With hybrid DFT (HSE06), we obtain for orthorhombic Ir2PtZr in Cmmm, no. 65 a theoretical band gap of 0.00 eV. Measurements on Mg3(BO3)2 (Pnnm) find a volume of 9.29 Å³/atom (diffraction). Calculations on kotoite-type magnesium orthoborate with DFT (r2SCAN) yield a volume of 9.3 Å³ per atom. With r2SCAN+rVV10, we obtain for a cubic CdTe(110)/rhombohedral RbNdSe2(10-14) junction a work of separation of 0.386 J/m², a shortest distance across of 2.72 Å and an interface dipole of 0.874 eV. Calculations on triclinic CrO5SiZn in P-1, no. 2 with r2SCAN+U yield a shear modulus of 71.2 GPa, a Young's modulus of 182 GPa, a Poisson ratio of 0.28, a density of 4.39 g/cm³, a hydrostatic bulk modulus of 127 GPa and a universal anisotropy index of 1.4. Calculations on PbMgSe2 in R3m with r2SCAN+rVV10 yield an energy of formation of -0.96 eV per atom. Calculations on alpha-K3NiO2 with DFT (r2SCAN) yield an other spins edge below the valence band top of 0.50 eV and an other spins edge above the conduction band bottom of 0.54 eV. Calculations on monoclinic CuMg2O8V2 in P2_1/c, no. 14 with DFT (r2SCAN) yield an elastic constant (C11) of 221 GPa, an elastic constant (C12) of 98.4 GPa, an elastic constant (C13) of 75.3 GPa, an elastic constant (C22) of 215 GPa, an elastic constant (C23) of 63.8 GPa and an elastic constant (C33) of 139 GPa. With r2SCAN+rVV10, we obtain for Sb0.24Te0.28Se0.28S0.2 glass (remark: a learned potential made the glass) a density of 5.02 g/cm³. Calculations on tetragonal CuGaI4 in I-4, no. 82 (under an applied pressure of 2 GPa) with hybrid DFT (HSE06) yield a theoretical smallest direct gap of 2.949 eV. With DFT (r2SCAN), we obtain for tetragonal As2CaNi4Sb in P4/mmm, no. 123 a reflectance (450 nm) of 42 %, a reflectance (550 nm) of 44 %, a reflectance (633 nm) of 49 % and a reflectance (650 nm) of 49 %. With r2SCAN+U and HSE06, we obtain for rhombohedral Cr2MnO6Ti in R3, no. 146 (remark: signs depend on the cell's orientation) a piezoelectric stress coefficient (e11) of -0.30 C/m², a piezoelectric stress coefficient (e14) of 0.17 C/m², a piezoelectric stress coefficient (e15) of -0.70 C/m², a piezoelectric stress coefficient (e22) of -0.34 C/m², a piezoelectric stress coefficient (e31) of -0.39 C/m² and a piezoelectric stress coefficient (e33) of 0.23 C/m². Calculations on LiCuZrSe3 in P21/m with DFT (r2SCAN) yield a mean Bader charge (Li) of 0.92 e, a mean Bader charge (Cu) of 0.28 e, a mean Bader charge (Zr) of 2.01 e and a mean Bader charge (Se) of -1.07 e.